Calculated properties

## ZrIn2Ga (I4/mmm)
GGA-PBEsol results
remark: without LO-TO splitting
highest phonon wavenumber at q = 0 (without LO–TO splitting): 192 1/cm

## Sr₂LaAg₃ intermetallic (Cmmm, No. 65)
r2SCAN meta-GGA results
spectral width of the hyperbolic regime: 0.00 eV
mean imaginary part of the interband dielectric function from 800 to 2500 nm: 23

## Ca₃RhZn₃ intermetallic (P1̄, No. 2), Ca-site Zr (8-fold site), site fraction 1/12
GGA-PBEsol results
DOS within ~0.4 eV of E_F: 0.615 states/eV per atom

## ScB12 (Fm-3m)
AM05 results
DOS within ~0.4 eV of E_F: 0.081 states/eV per atom

## VWO4 (P21/c)
r2SCAN+U results
B_0: 228 GPa

## Na₃CeSc₃Se₈ (sodium cerium scandium selenide) (R3̄m, No. 166)
r2SCAN+rVV10 results
average Bader volume of Na: 9.5 Å³
average Bader volume of Ce: 18.9 Å³
average Bader volume of Sc: 10.8 Å³
average Bader volume of Se: 36.2 Å³

## Al₂Ti₃O₅ (aluminum titanium oxide) (P1̄, No. 2)
r2SCAN+U results
ρ_calc: 4.28 g/cm³
energy relative to competing phases: 90 meV per atom
density of states at the Fermi level: 0.09 per eV per atom

## MoP₂ (molybdenum phosphide) (Cmc2₁, No. 36)
HSE06 with spin–orbit coupling results
thermoelectric power of the undoped crystal at 300 K: 3 μV K⁻¹
thermoelectric power of the undoped crystal at 600 K: 1 μV K⁻¹
thermoelectric power of the undoped crystal at 900 K: -2 μV K⁻¹

## CsY₆Bi₂Te₅ (cesium yttrium bismuth telluride) (P3m1, No. 156)
r2SCAN meta-GGA results
magnetization M: 0.00 Bohr magnetons per atom

## BaSn₂Bi₃ intermetallic (Pmmn, No. 59)
r2SCAN+rVV10 results
principal EFG component V_zz at the Ba site: 5.03 ×10²¹ V/m²
electric field gradient asymmetry η at the barium nucleus: 0.19
Ba quadrupolar coupling constant C_Q (absolute value): 28.7 MHz
max. NQR freq. (Ba): 14.4 MHz
principal EFG component V_zz at the Sn site: -8.92 ×10²¹ V/m²
electric field gradient asymmetry η at the tin nucleus: 0.67

## NiMn(PO₄)₂ (R3, No. 146)
HSE06 hybrid DFT results
size of the largest magnetic moment inside any manganese atomic sphere: 2.58 μB
size of the largest magnetic moment inside any nickel atomic sphere: 1.77 μB

## MgIn₃ intermetallic (Pm3̄m, No. 221)
r2SCAN meta-GGA results
(1/ρ)(dρ/dT) at 300 K: 0.34 % per K
77 K resistivity: 1.8 μΩ-cm
electrical resistivity ρ at 300 K of a 8 nm wire oriented along the most favourable of the three axes: 20 μΩ-cm
electronic mean free path λ at T = 300 K weighted by contribution to the current: 12 nm
Drude relaxation time at 300 K: 7.8 fs
electronic thermal conductivity from the Wiedemann–Franz law at 300 K: 88 W/(m K)

## Co(ClO₄)₂ (R3̄, No. 148)
r2SCAN+rVV10 results
average volume per atom: 12.5 Å^3/atom

## Sc2WRuC3 (Cm)
r2SCAN meta-GGA results
resistivity–mean free path product along the worst axis: 28.9 ×10⁻¹⁶ Ω m²

## In₂GaAsP₂ (Cm, No. 8)
PET-OMat-S (machine-learned potential) results
G_H: 19.45 GPa
Young's modulus (Voigt–Reuss–Hill average): 50.26 GPa
Poisson's ratio ν_H in the Hill approximation: 0.292
longitudinal sound velocity v_l (polycrystalline): 3.597 km/s
isotropic aggregate V_S: 1.949 km/s
θ_D from the mean sound velocity: 225.8 K

## Ho3GaO6 (Cmc21), at 600 K
r2SCAN meta-GGA results
a-axis κ_ph within one 100 nm crystallite: 2.2 W/(m K)
κ_L along b in a single 100 nm grain: 2.0 W/(m K)
intragrain lattice thermal conductivity along c for a grain size of 100 nm: 2.8 W/(m K)

## cubic MgAu (100) on an orthorhombic BaBr₂ (100) substrate
r2SCAN+rVV10 results
remark: this method failed a lab check: work of separation
work of separation (WoS): 0.50 J m⁻²

## ScRu2IrC (P4/mmm)
r2SCAN meta-GGA results
electronic density of states N(E_F) with SO coupling: 0.29 per eV per atom
SOC-corrected cohesive energy: 6.41 eV atom⁻¹

## TaV₂Rh₃Ni₆ intermetallic (C2/m, No. 12), +3% equibiaxial strain in (100)
DFT-LDA results
DOS within ~0.4 eV of E_F: 0.992 states/eV per atom

## Cs3TeF (Pm-3m)
r2SCAN+rVV10 results
calculated bandgap: 2.75 eV

## MgMn₄O₈ (magnesium manganese oxide) (C2, No. 5), O-site N (site 4 of 4), site fraction 1/16
r2SCAN meta-GGA results
net spin magnetisation per cell: 1.002 μB
largest local spin magnetic moment μ_spin: 3.579 μB

## Y2Ge2O7 (C2/m)
r2SCAN meta-GGA results
average volume per atom: 14.1 Å^3/atom
lab value: Y2Ge2O7 (P41212): volume 13.02 Å³/atom (diffraction)

## Li₄Ca(BO₃)₂ (Pnnm, No. 58), holes
HSE06 with spin–orbit coupling results
remark: The holes are so heavy that they may hop rather than move in bands, which the calculation assumes
300 K Seebeck coefficient when doped to 1e+18 carriers per cubic centimeter: 845 μV K⁻¹
300 K Seebeck coefficient when doped to 1e+19 carriers per cubic centimeter: 646 μV K⁻¹
300 K Seebeck coefficient when doped to 1e+20 carriers per cubic centimeter: 448 μV K⁻¹
300 K Seebeck coefficient when doped to 1e+21 carriers per cubic centimeter: 250 μV K⁻¹

## wurtzite-derived Mg₂PN₃, ε_[001] = +1%, uniaxial
BLYP results
calculated E_g^dir: 4.511 eV